Calculated properties

| Formula | Symmetry | System | measured | Method | Remark | Result |
|---|---|---|---|---|---|---|
| Mg4MnNbN6 | C2 | - | - | r2SCAN | - | density 4.58 g/cm³; energy above competing phases 102 meV/atom; cohesive energy 4.70 eV/atom; states at Fermi level 0.35 per eV per atom |
| Li3GeF7 | No. 8 | - | - | r2SCAN shifted to the HSE06 gap | - | refractive index at long wavelengths 1.37; electronic permittivity 1.86; refractive index at 589 nm 1.37; birefringence at long wavelengths 0.006; birefringence at 589 nm 0.006; Abbe number 110 |
| V2MoO8 | No. 8 | - | - | r2SCAN+rVV10 | - | electron mass (along b) 0.59 m_e; electron mass (at 4° from the normal to the bc plane) 4.6 m_e; electron mass (at 4° from c) 16 m_e |
| antiperovskite Sc3InN | - | at 3 GPa | - | r2SCAN-L | - | density of states within about 0.2 eV of the Fermi level 0.489 states/eV per atom |
| pyrite ferrous disulfide | No. 205 | - | electronic permittivity 19.8 (298 K) | r2SCAN | - | electronic permittivity by r2SCAN 15.08 |
| Ba2ZnF6 | No. 164 | under uniaxial strain of -0.75% in the [0001] direction | - | PBEsol | - | lowest optical phonon at the zone centre (negative if imaginary) -69.20 cm⁻¹; mean electronic relative permittivity 2.775; long-wavelength refractive index (mean over directions) 1.666; birefringence (extraordinary less ordinary index) -0.001 |
| BaZn2Sn2 | No. 129 | - | density 6.63 g/cm³ (CaBe2Ge2 type, measured density) | r2SCAN | - | density 6.54 g/cm³; energy above competing phases -22 meV/atom; cohesive energy 2.75 eV/atom; states at Fermi level 0.24 per eV per atom |
| ZnFeInO4 | P21/c | - | - | r2SCAN+U | - | volume 11.9 Å³/atom |
| BaZnIn2Sn | No. 107 | - | - | PBEsol+SOC | - | phonon-limited resistivity at 300 K 30.0 μΩ cm |
| In5Se8 | F-43m | - | - | r2SCAN | the magnetic order is undecided | net moment 0.06 μB/atom |
| Mg9In2Sn | No. 123 | - | - | r2SCAN | - | plasma frequency 6.87 eV; rms Fermi velocity 10.4 ×10⁵ m/s; resistivity times mean free path 11.3 ×10⁻¹⁶ Ω m²; lowest plasma frequency 6.50 eV; highest plasma frequency 7.05 eV; resistivity times mean free path along best axis 10.9 ×10⁻¹⁶ Ω m² |
| Fm-3m Pd(111) on P63/mmc Ru(0001) | - | - | - | r2SCAN+rVV10 | - | work of separation 4.94 J/m²; shortest distance across 2.71 Å; contact potential 0.249 eV |
| Au2Sn | No. 139 | 119Sn Mössbauer spectrum | - | r2SCAN | - | isomer shift against CaSnO3 or SnO2 (Sn) 2.35 mm/s; quadrupole splitting (Sn) 1.52 mm/s; field gradient Vzz (Sn) -18.3 ×10²¹ V/m²; field gradient's asymmetry (Sn) 0.00 |
| BiPtAlO6 | No. 163 | 600 K | - | r2SCAN | - | frequency below which heat is carried in 100 nm grains (50%) 89 cm-1; frequency below which heat is carried in 100 nm grains (90%) 196 cm-1 |
| NaTl(SeO4)2 | No. 12 | - | - | r2SCAN | - | mean Bader basin volume (Na) 8.8 Å³; mean Bader basin volume (Tl) 15.4 Å³; mean Bader basin volume (Se) 8.6 Å³; mean Bader basin volume (O) 16.6 Å³ |
| Mg2Ni5GeB2 | No. 127 | - | - | r2SCAN | - | colour CIELAB (L*) 77; colour CIELAB (a*) 0.00; colour CIELAB (b*) 4; colour CIELAB (C*) 4 |
| YbNi2Si2 | I4/mmm | - | - | r2SCAN | - | shear modulus 68.0 GPa; Young's modulus 174 GPa; Poisson ratio 0.28; density 7.85 g/cm³; hydrostatic bulk modulus 130 GPa; universal anisotropy index 0.23 |
| PtAu3In2 | No. 12 | - | - | r2SCAN | - | plasma frequency 5.69 eV; rms Fermi velocity 8.81 ×10⁵ m/s; resistivity times mean free path 14.4 ×10⁻¹⁶ Ω m²; lowest plasma frequency 5.34 eV; highest plasma frequency 6.14 eV; resistivity times mean free path along best axis 12.7 ×10⁻¹⁶ Ω m² |
| diamond (carbon) | - | (110) in-plane biaxial strain of +1.2% | - | MS0 | - | energy relative to the unstrained cell 6.135 meV/atom; mean in-plane stress, positive in tension 15.01 GPa |
| Rb2KAs(11-20) slab | No. 194 | 14.6 Å thick layer | - | rMS-RPBEl | doubtful: it includes the strain energy of another functional's geometry | surface energy 0.19 J/m2 |
| ZnSc3N2 | No. 194 | - | - | r2SCAN | - | daylight through a 10 nm film 55 %; width of hyperbolic range 0.00 eV; mean interband ε2 from 800 to 2500 nm 23 |
| ordered Rb0.5K0.5CdAs(11-20) slab | No. 164 | 4.5 Å thick layer | - | HISS | - | calculated band gap 2.00 eV |
| Pt2Te3 | R-3m | Sn substituting for Pt (next to 6 Te), 1 in 16 | - | LDA | doubtful: it includes the strain energy of another functional's geometry | substitution energy 1.42 eV |
| HgTe (mercury(II) telluride) | No. 216 | - | HgTe (zinc blende, F-43m): highest zone-centre phonon 116 cm⁻¹ (film, 1.5 K, resonant Raman scattering) | rev-vdW-DF2 | without LO-TO splitting | top optical phonon 102 cm-1 |
| Rb2ZrCl4F2 | No. 12 | - | - | r2SCAN+rVV10 | - | electron density of states mass 5.6 m_e; effective density of conduction states at 300 K 3.3e+20 per cm³; distance to the next conduction band 0.85 eV; hole mass 3.1 m_e; hole density of states mass 3.6 m_e; effective density of valence states at 300 K 1.7e+20 per cm³ |
| LiErP4O12 (lithium erbium tetraphosphate) | No. 15 | - | - | r2SCAN | - | electrons per atom (filled shells, Er 5d) 1.1; band centre from the valence band top (filled shells, Er 5d) -3.32 eV; electrons per atom (filled shells, P 3p) 1.1; band centre from the valence band top (filled shells, P 3p) -5.46 eV; electrons per atom (filled shells, O 2p) 5.0; band centre from the valence band top (filled shells, O 2p) -2.60 eV |
| Ag2Sc2HfS6 | No. 162 | - | - | r2SCAN | - | rms displacement at 298 K (Ag, c) 0.113 Å; rms displacement at 298 K (Ag, perpendicular to c) 0.222 Å; rms displacement at 298 K (Sc, c) 0.100 Å; rms displacement at 298 K (Sc, perpendicular to c) 0.088 Å; rms displacement at 298 K (Hf, c) 0.109 Å; rms displacement at 298 K (Hf, perpendicular to c) 0.085 Å |
| TiSnTaSe6 | P3m1 | - | - | rVV10 | - | volume 24.2 Å³/atom |
| Ag2GeTe3 | Cc | - | Ag2GeTe3 (phase not stated): band gap 0.25 eV (existence of the compound disputed) | r2SCAN+rVV10 | - | calculated least direct gap 0.23 eV; calculated band gap with spin-orbit coupling 0.00 eV |
| Sr10Si6F | No. 121 | - | - | r2SCAN | - | shear modulus 25.5 GPa; Young's modulus 61.8 GPa; Poisson ratio 0.21; density 3.45 g/cm³; hydrostatic bulk modulus 35.2 GPa; universal anisotropy index 0.23 |
| Ba2CuZnO4 | P4/mmm | - | - | r2SCAN+U | - | largest spin moment within a sphere 0.57 μB |
| Ta4V2C3 | No. 156 | same cell size and shape as Ta4Nb2C3 | - | LDA | - | density of states within about 0.2 eV of the Fermi level 0.373 states/eV per atom |